| Crystal | Space group | Case | Method | Remark | Result | expt. |
|---|---|---|---|---|---|---|
| Cs₂I₅Br | Pm, No. 6 | - | HSE06 hybrid DFT | - | ΔH_f -0.9 eV atom⁻¹ | - |
| CaAu2Al | P63/mmc | - | r²SCAN+rVV10 | - | ΔH_f -0.7 eV atom⁻¹ | - |
| TiNbMoAl₅ | P4/mmm, No. 123 | - | GGA-PBE | doubtful: it includes the strain energy of another functional's geometry | ΔH_f -0.3 eV atom⁻¹ | - |
| WMo₂Se₆ | P6̄m2, No. 187 | - | r²SCAN+D4 | - | density 6.91 g/cm³; energy relative to competing phases 23 meV/atom | - |
| α-cristobalite silicon dioxide | P4₁2₁2, No. 92 | at 8 GPa | GGA-PBEsol | - | static k value 5 | SiO2 (cristobalite, P41212) at ambient pressure: static permittivity 3.81 (ceramic, microwave frequency) |
| Ba₂TiNbO₆ | P4/mmm, No. 123 | - | SevenNet-0 (machine-learned potential) | - | V/N 14 Å³ per atom | - |
| rock-salt SrO | Fm-3m | at 12 GPa | PET-OMAD-S (machine-learned potential) | - | longitudinal wave velocity of the polycrystalline aggregate 6.105 km s⁻¹; transverse wave speed c_T in a polycrystalline solid 3.286 km s⁻¹; Debye temperature from elastic constants 441.6 K | SrO (rock salt, Fm-3m) at ambient pressure: longitudinal speed of sound 5.77 km/s (polycrystal), transverse speed of sound 3.43 km/s (single crystal, 300 K, Hill average from single-crystal constants, ultrasonic pulse), Debye temperature 437.8 K (298 K, from elastic constants, Hill average of single-crystal elastic constants, ultrasonic pulse) |
| ThTc₃C | Pm3̄m, No. 221 | - | GGA-PBEsol | - | density 11.98 g/cm³; DOS at E_F 1.15 per eV per atom | - |
| Ni₃CoO₄ | Cmmm, No. 65 | - | r²SCAN+U | - | density 6.69 g/cm³; energy relative to competing phases 4 meV/atom | - |
| rock-salt PbSe | Fm-3m | - | PET-OMAD-S (machine-learned potential) | - | V/N 28 Å³ per atom | volume 28.67 Å³/atom (298 K, diffraction) |
| thortveitite-type YDS | - | - | r2SCAN meta-GGA | - | high-frequency relative permittivity 3.06; lowest zone-center optical phonon frequency 111 cm-1; highest zone-centre vibrational frequency including the LO shift 1147 cm-1 | - |
| CuBS2 | I-42d | carriers: electrons | PBEsol, with the gap widened to HSE06's | - | high-frequency dielectric constant with the band gap corrected to the HSE06 value 7.3; static relative permittivity ε_r with the bandgap opened to match HSE06 8.5 | - |
| silver tetraiodozincate | Pmn2₁, No. 31 | - | a switching path (energies and Berry phases in r²SCAN) | - | intrinsic coercive field 20.9 MV/cm | - |
| K₄CdSb₂ | R3̄m, No. 166 | - | DFT-LDA | - | electron band mass 0.22 m0 | - |
| TaCo2P3 | P-6m2 | - | r2SCAN meta-GGA | - | V/N 13 Å³ per atom | - |
| BaYCuMnO₅ | P4/nmm, No. 129 | - | HSE06 hybrid DFT | - | magnetic moment 0.0 μ_B/atom | - |
| magnesia | Fm3̄m, No. 225 | -1.5% biaxial strain in the (001) plane | GGA-PBEsol | - | calculated band gap 4.8 eV | unstrained MgO (Fm-3m): band gap 7.7 eV (direct, optical) |
| LuRhIn | Pnma, No. 62 | (2 1 0)-oriented surface | RPBE | - | C adsorption energy (RPBE) 3.13 eV | - |
| NaSrBN₂ | Aem2, No. 39 | - | r2SCAN meta-GGA | - | V/N 16 Å³ per atom | - |
| HfTi₃C₄ | P4/mmm, No. 123 | - | r2SCAN meta-GGA | - | electronic density of states near the Fermi level (within about 0.2 eV) 0.137 states/eV per atom; Hill shear modulus 190.0 GPa; aggregate Young's modulus Y (VRH) 455.7 GPa; elastic stiffness c11 502.4 GPa; elastic stiffness c12 132.7 GPa; elastic stiffness c13 118.6 GPa | - |
| ScInN₂ | P4/mmm, No. 123 | - | DFT-LDA | - | softest optical mode frequency at q = 0 (negative if unstable) 149.1 cm-1 | - |
| C40 tungsten disilicide | - | - | HSE06 hybrid DFT | - | calculated minimum direct band gap 1.171 eV | - |
| RbAg₃Te₂ | P1̄, No. 2 | - | r²SCAN+rVV10 | - | ΔH_f -0.5 eV atom⁻¹ | - |
| Al2O3 | R3m | Pb substituting for Al (6-fold site), 1 in 14 | WC | - | calculated widest gap in the density of states around E_F 2.131 eV; calculated gap between the highest occupied and lowest unoccupied levels 0.000 eV | undoped Al2O3 (α (sapphire), R-3c): band gap 8.8 eV |